Computed values

Li-Hg compound Li₉Hg in R3̄m, no. 166 / r2SCAN / magnetization M: 0.0 Bohr magnetons per atom
B2 SrCd / r2SCAN / minimum principal-axis plasma energy ħω_p,min: 5.19 eV / integrated solar absorptance A_sol of an optically flat surface: 33 % / LSPR quality factor −ε′/ε″ (λ = 633 nm): 0.57 / optical reflectivity at a wavelength of 633 nm: 59 % / luminous transmittance T_lum at a film thickness of 10 nm: 41 %
Heusler HfAu₂In / PET-OMAD-S (machine-learned potential) / cell volume per atom: 19 Å³ per atom [measured: volume = 17.28 Å³/atom (diffraction)]
Ga2SnCl8 in C2/m / the Bethe-Salpeter equation (on r2SCAN's bands) / total oscillator strength f_tot of the first bright exciton: 0.20 per nm³ / exciton singlet–triplet splitting: 973.4 meV / oscillator strength of the first bright exciton along its strongest polarization direction: 0.6 per nm³ / S1 exciton binding energy (BSE): 1.129 eV / first bright exciton energy above S1: 0.000 meV
Ga₂Te₂S, 2D form, in the In₂Te₂S lattice / PBEsol / calculated energy gap: 0.0 eV
silver molybdenum oxide (AgMo₂O₆) in P4/mmm, no. 123 / r2SCAN / ρ_calc: 5.81 g/cm^3 / cohesive energy: 5.22 eV/atom / DOS(EF): 0.17 per eV per atom
calcite-type TiBO₃, double counting: following, kelvin: 600 / PBEsol+DMFT at 600 K / spectral weight on magnetic ions normalised to the total at the poorer edge of the DMFT energy gap, assigned 0 if there is no gap or a broad band sets it: 92 %
Cs2PbF6 in P-3m1 / r2SCAN+rVV10 / magnetization M: 0.0 Bohr magnetons per atom
wurtzite BN, +2.25% shear, axes [112̄0] and [0001] / SCAN / calculated direct band gap: 8.958 eV [measured: BN (hexagonal (layered), P63/mmc): smallest direct gap = 6.42 eV (film, 300 K, photocurrent excitation spectroscopy)]
Ba₂GeP₄ in I4̄2d, no. 122 / r2SCAN / ρ_calc: 4.15 g/cm^3 / energy above the convex hull of competing phases: -3 meV atom⁻¹ / cohesive energy: 3.94 eV/atom
indium aluminum phosphide (InAlP₂) in P4̄m2, no. 115 / PBEsol / cell volume per atom: 23 Å³ per atom
zirconium niobium nitride (ZrNbN₂) in P6̄m2, no. 187 / PBE / density of states within about 0.2 eV of the Fermi energy: 0.380 states/eV per atom / average Fermi velocity: 4.277 10⁵ m/s
rubidium zinc telluride (Rb₂Zn₃Te₄) in Ibam, no. 72 / HSE06 with spin-orbit coupling / HSE06 band-gap energy (SOC included): 2.38 eV / HSE06 spin splitting at the valence band maximum: 0.000 meV / Rashba parameter at the valence band maximum (HSE06): 0.00 eV Å / HSE06 spin-splitting energy ΔE at the CBM: 0.000 meV / Rashba parameter at the conduction band minimum (HSE06): 0.00 eV Å / valley splitting Δv of the valence band edge at the HSE06 level: 0.000 meV
Sc₃Ni₃GeAs₂ in P6̄2m, no. 189 / the RPA on formation and cohesion (on PBEsol's orbitals) (remark: from grey As) / RPA formation energy: -0.98 eV/atom
Sc-Fe compound ScFe₂ in Fd3̄m, no. 227, transition: Curie / PBE linear response, mean field / mean-field Curie temperature from linear-response theory: 901 K
barium silver sulfide (BaAg₂S₂) in P3̄m1, no. 164, element: Ag / PBEsol, harmonic / minimum PBEsol ω_opt at Γ (< 0 if imaginary): 54 cm⁻¹ / highest Γ-point phonon frequency without LO-TO splitting (PBEsol): 258 cm⁻¹ / min ωph(q) over cell-doubling q (PBEsol, < 0 if imaginary): 20 cm⁻¹ / GGA-PBEsol frequency of the leading phonon instability (negative, 0 if absent): 0 cm⁻¹ / highest phonon frequency calculated with PBEsol: 267 cm⁻¹ / average phonon wavenumber in GGA-PBEsol: 130 cm⁻¹
Cs₂CuPSe₄ in C2, no. 5 / r2SCAN+rVV10 / cell volume per atom: 31 Å³ per atom
Sb₂S₃ in C2, no. 5 / r2SCAN / ρ_calc: 3.53 g/cm^3 / energy above the convex hull of competing phases: 36 meV atom⁻¹ / cohesive energy: 3.06 eV/atom [measured: Sb2S3 (Pnma): cohesive energy = 3.12 eV per atom (heats of formation); Sb2S3 (orthorhombic, Pnma): density = 4.64 g/cm³]
LuNiP in P-6m2, wavelength: 633, thickness: 10 / PBE, for the best-conducting or the mean polarisation / lowest plasmon excitation energy (polarization-averaged or polarized along the best-conducting direction): 16.65 eV
Cs₂Y₂(SeO₅)(SeO₄)₂ in C2/c, no. 15 / r2SCAN / ρ_calc: 4.02 g/cm^3 / energy above the convex hull of competing phases: 96 meV atom⁻¹ / cohesive energy: 4.48 eV/atom
Mg-Au-Cd compound MgAuCd in I4mm, no. 107, wavelength: 350, thickness: 10 / PBEsol / minimum principal-axis plasma energy ħω_p,min: 7.37 eV / intermediate-to-maximum principal plasma frequency ratio: 1 / optical reflectivity at a wavelength of 350 nm: 73 % / LSPR quality factor −ε′/ε″ (λ = 350 nm): 1.65 / CIELAB lightness: 86 / red–green coordinate a*: 1
HfRuNiSi2 in I-4m2 / PET-OMAD-S (machine-learned potential) / bulk modulus K: 190 GPa
α-GeSe, 2D form, 2L / LDA (remark: doubtful) / cleaving energy: 0.4 J m-2
Zr3Te4 in P-3m1 / r2SCAN+D4 / formation energy: -1.0 eV/atom